| Compound | Symmetry | Case | Theory | Remark | Result | experiment |
|---|---|---|---|---|---|---|
| Zr₆FeZn₂ | P6̄2m | - | PBEsol | - | D_calc 7.14 g/cc; density of states at the Fermi energy 1.16 per eV per atom | - |
| O3-NaScO2 | R-3m | - | PBEsol | - | modulus of rigidity (Hill average) 75.83 GPa; aggregate Young's modulus Y (VRH) 185.6 GPa; C11 277.6 GPa; C12 70.40 GPa; C13 40.93 GPa | - |
| LuAgBi₂ | P4/nmm | - | r2SCAN | - | D_calc 11.33 g/cc; E_compound − E_competing phases 94 meV atom⁻¹; atomisation energy per atom 3.30 eV/atom; density of states at the Fermi energy 0.33 per eV per atom | - |
| LaPtIn | P6̄2m | - | isotropic Eliashberg theory in r2SCAN | - | T_c (isotropic Migdal–Eliashberg) 1.5 K | - |
| Cd₂AuInTe₄ | I4̄2m | - | r2SCAN+rVV10 | - | D_calc 6.46 g/cc; atomisation energy per atom 2.76 eV/atom | - |
| GaAlP₂ | P4̄m2 | +1.2% (110) biaxial strain | r2SCAN | - | mean atomic volume 20.6 Å³/atom | - |
| SrCuSeF | P4/nmm | - | r2SCAN | - | mean atomic volume 18.1 Å³/atom | volume = 18.25 Å³/atom (diffraction) |
| LiRh₂Al | Fm3̄m | - | r2SCAN | - | phonon-limited resistivity at 300 K along the most conductive direction (r2SCAN) 5.05 μΩ cm; resistivity anisotropy ρ_max/ρ_min (r2SCAN) 1; electrical resistivity due to phonon scattering at 77 K, calculated with Ziman's formula and the r2SCAN functional 0.77 μΩ cm; r2SCAN phonon-limited TCR at 300 K 0.37 % per K; Drude mean free time of electrons at 300 K from the r2SCAN functional 16.0 fs; plasma energy ħω_p (r2SCAN) 7.78 eV | - |
| B2 ScCu | Pm3̄m | - | rSCAN | - | DOS near E_F (about ±0.4 eV) 0.717 states/eV per atom | - |
| SmNbO₄ | C2/c | - | r2SCAN | - | enthalpy of formation -3.44 eV/atom | - |
| KGaH₂ | Pnma | - | r2SCAN | - | D_calc 2.58 g/cc; E_compound − E_competing phases -49 meV atom⁻¹; atomisation energy per atom 2.40 eV/atom | - |
| K2NiF4-type Ba₂ZrO₄ | - | - | HSE06+D3 | - | calculated E_g (direct) 4.84 eV; D_calc 6.25 g/cc; E_compound − E_competing phases -7 meV atom⁻¹ | - |
| CdP₂ | Pna2₁ | - | HSE06+D3 | - | calculated E_g (direct) 2.49 eV; D_calc 4.30 g/cc; E_compound − E_competing phases -17 meV atom⁻¹ | density = 4.19 g/cm³ (α, single crystal, directly measured density); CdP2 (P43212): band gap = 2.02 eV (single crystal, 293 K) |
| rhombohedral double perovskite La₂NiMnO₆ | - | - | r2SCAN+U | - | enthalpy of formation -2.84 eV/atom | - |
| K₄HgP₂ | R3̄m | - | PBEsol+D3 | - | calculated energy gap 0.98 eV | - |
| TlCuP₂S₆ | R3 | - | r2SCAN+rVV10 | - | mean atomic volume 21.4 Å³/atom | - |
| TlCaI₃ | Cmcm | - | r2SCAN+rVV10 | - | enthalpy of formation -1.41 eV/atom | - |
| LiCdPS₃ | Cc | - | r2SCAN | - | enthalpy of formation -0.73 eV/atom | - |
| Sr₂MnSi₂O₇ | P4̄2₁m | - | r2SCAN | - | direction-averaged CLTE at 300 K (full QHA with r2SCAN) 9.8 10⁻⁶/K; fraction of the positive contribution to thermal expansion canceled by modes with negative Grüneisen parameters at 300 K (r2SCAN) 1 % | - |
| La₂OS₂ | P2₁/c | - | r2SCAN | - | mean atomic volume 22.8 Å³/atom | - |
| TiSiO4 | F-43m | - | PBE | - | low-frequency dielectric constant 5.0 | Ti0.5Si0.5O2 (alloy): static permittivity = 23 (sol-gel film calcined at 600 C, 0.5 kHz to 13 MHz, approximate) |
| BiSbTe₃ | P2/m | atomically thin sheet, 2-layer slab | r2SCAN+D4 | doubtful: it includes the strain energy of another functional's geometry | cleavage energy 0.18 J m⁻² | - |
| YSc₂In₂N₅ | Immm | - | PBE | - | lowest zone-center optical phonon frequency (negative if imaginary) 92.77 cm⁻¹ | - |
| t-ZrO₂ | - | - | r2SCAN | without LO-TO splitting | highest optical phonon frequency at Γ 647 cm⁻¹ | highest zone-centre phonon = 648 cm⁻¹ (tetragonal, powder, Raman spectroscopy) |
| LiHSO₄ | P1 | - | G₀W₀@r2SCAN | - | calculated minimum direct gap minus fundamental gap from G0W0, excluding exciton binding 0.15 eV | - |
| cubic perovskite CsCdBr3 | Pm-3m | - | HSE06 | - | calculated E_g (direct) 2.33 eV | CsCdBr3 (P63/mmc): optical gap = 4.1 eV (experimental value quoted from earlier work) |
| Li2RhAl | F-43m | - | PBEsol | - | mean atomic volume 13.1 Å³/atom | volume = 13.57 Å³/atom (diffraction) |
| BaIrGe₃ | I4mm | - | r2SCAN | - | mean atomic volume 21.3 Å³/atom | - |
| HfO2: monoclinic HfO2 with 1 O and 1 H added, in charge state +1, structure 958f29 | - | - | PBEsol | - | relative energy (starting structure = 0) 0.28 eV | - |
| (111)-oriented Ni surface | Fm3̄m | 4.0 Å slab | LDA | - | DOS near E_F (about ±0.2 eV) 1.852 states/eV per atom; spin polarisation in the vicinity of the Fermi level -81.49 %; maximum local spin moment 0.745 μ_B | - |
| NaLiC₂ | Imm2 | +3% (010) biaxial strain | PBE | - | lowest zone-center optical phonon frequency (negative if imaginary) 170.3 cm⁻¹ | - |
| fcc Cu | - | P = 4.5 GPa | PET-OMAD-S (machine-learned potential) | - | mean atomic volume 11.0 Å³/atom | Cu (Fm-3m) at ambient pressure: volume = 11.58 Å³/atom (diffraction) |